Simulation summary

r²SCAN+U gives the magnesium manganese titanium oxide MgMnTiO4 (space group Imma) a mean atomic volume of 11.1 Å^3/atom.
When unstrained KLiTe (P4/nmm) is measured, the volume is 30.12 Å³/atom (diffraction). LDA gives the potassium lithium telluride KLiTe (space group P4/nmm) (uniaxial [001] strain of -1%) a mean atomic volume of 27.5 Å^3/atom.
In experiments on unstrained BN (F-43m), the volume is 5.91 Å³/atom (diffraction). GGA-PBEsol predicts that cubic BN ((110) biaxial strain, ε = -2%) has a mean atomic volume of 5.7 Å^3/atom.
r²SCAN+rVV10 gives H5P3O10 (space group P1) (no spin) a mean atomic volume of 10.5 Å^3/atom.
optB86b-vdW predicts that the titanium tantalum selenide TiTaSe (space group P4/nmm) has a mean atomic volume of 18.3 Å^3/atom.
In the lab, Cs2CuF6 (Fm-3m) shows a volume of 19.41 Å³/atom (diffraction). r²SCAN predicts that Cs2CuF6 (space group I4/mmm) has a mean atomic volume of 19.8 Å^3/atom.
PET-OMAD-S (machine-learned potential) gives the yttrium tantalum sulfide YTaS4 (space group P2/c) a mean atomic volume of 21.1 Å^3/atom.
PET-MAD-S 1.6 (machine-learned potential) gives the tantalum tungsten germanide TaWGe (space group P3m1) a mean atomic volume of 17.0 Å^3/atom.
LDA predicts that the lithium yttrium sulfide LiYS2 (space group R-3m) has a mean atomic volume of 19.0 Å^3/atom.
When Lu (P63/mmc) is measured, the volume is 29.50 Å³/atom (diffraction). AM05 predicts that Lu (space group P63/mmc) has a mean atomic volume of 27.8 Å^3/atom.
As measured, AuGa2 (Fm-3m) has a volume of 18.57 Å³/atom (diffraction). GGA-PBEsol predicts that fluorite-type AuGa2 has a mean atomic volume of 18.8 Å^3/atom.
PET-OMAD-S+D3(BJ) (machine-learned potential) gives Al2SeS (space group R3m) a mean atomic volume of 21.8 Å^3/atom.
r²SCAN predicts that U2B2N (space group R-3m) has a mean atomic volume of 12.3 Å^3/atom.
r²SCAN0 predicts that the cesium potassium calcium fluoride CsKCa2F6 (space group R32) has a mean atomic volume of 17.5 Å^3/atom.
Experiment gives SiS2 (Ibam) a volume of 24.96 Å³/atom (diffraction). PET-MAD-S 1.6+D3(BJ) (machine-learned potential) gives orthorhombic SiS2 (space group Ibam) a mean atomic volume of 24.6 Å^3/atom.
Experimentally, YbPb (P4/mmm) has a volume of 28.72 Å³/atom (diffraction). r²SCAN gives YbPb intermetallic (space group P4/mmm) a mean atomic volume of 28.3 Å^3/atom.